With r2SCAN + SOC, we obtain for HgCd₂Te₂Se (Cmc2₁, orthorhombic) (remark: The undoped crystal's own electrons and holes change the coefficient by 10 μV/K or more up to 10¹⁸ per cm³ at 600 K and up to 10¹⁹ at 900 K, and the second set's often at heavier doping and lower temperature too. Those values, of which some even have their sign reversed, hang on the gap, and on giving electrons and holes the same relaxation time. r2SCAN usually makes a gap too narrow. HSE06 gives these bands a gap of 0.78 eV) a 300 K intrinsic carrier concentration of 5e+14 cm^-3, a 600 K intrinsic carrier concentration of 1.2e+17 cm^-3 and a 900 K intrinsic carrier concentration of 9.6e+17 cm^-3. With r2SCAN0, we obtain for monoclinic TaNi₃ a magnetic moment per atom of 0.00 Bohr magnetons per atom. With DFT-PBEsol, we obtain for HfZr3O8 (P-4m2) a calculated largest energy gap near the Fermi level of 4.111 eV and a calculated HOMO-LUMO gap of 4.111 eV. Calculations on Ca₃Cu₂O₄F₂ (I4/mmm, tetragonal) with r2SCAN and HSE06 (remark: has imaginary modes) yield an optical permittivity ε_opt of 3.78, a n of 1.94, a birefringence δ of 0.301, a sub-gap reflectivity R of 0.103, an electronic polarizability of 15.5 Å³ per formula unit and a highest longitudinal-optic (LO) polar mode frequency of 732 cm⁻¹. With DFT-r2SCAN, we obtain for TaNb3Ga2 (Cmmm) a per-atom electron population of the occupied Ta(5d) states of 4.0, an E_F-referenced center of mass of the occupied Ta 5d partial DOS of -2.00 eV, a per-atom electron population of the occupied Nb(4d) states of 4.3, an E_F-referenced center of mass of the occupied Nb 4d partial DOS of -2.16 eV, a per-atom electron population of the occupied Ga(4s) states of 1.0 and an E_F-referenced center of mass of the occupied Ga 4s partial DOS of -7.24 eV. With DFT-r2SCAN, we obtain for CuAuGa₂S₄ (I4̄, tetragonal) an effective mass of electrons of 0.15 m0. With r2SCAN+rVV10, we obtain for SrCaSb (I4/mmm, tetragonal) (at 300 K) a frequency at 50% cumulative lattice thermal conductivity of 62 cm⁻¹ and a frequency at 90% cumulative lattice thermal conductivity of 161 cm⁻¹. Calculations on gamma-Ni₂SiO₄ with LAK yield a spin moment at the Ni site of 1.70 μB. Measurements on Ni2SiO4 (Pnma) find an ordered moment of 2.03 μB (for Ni, 2 K, neutron powder diffraction).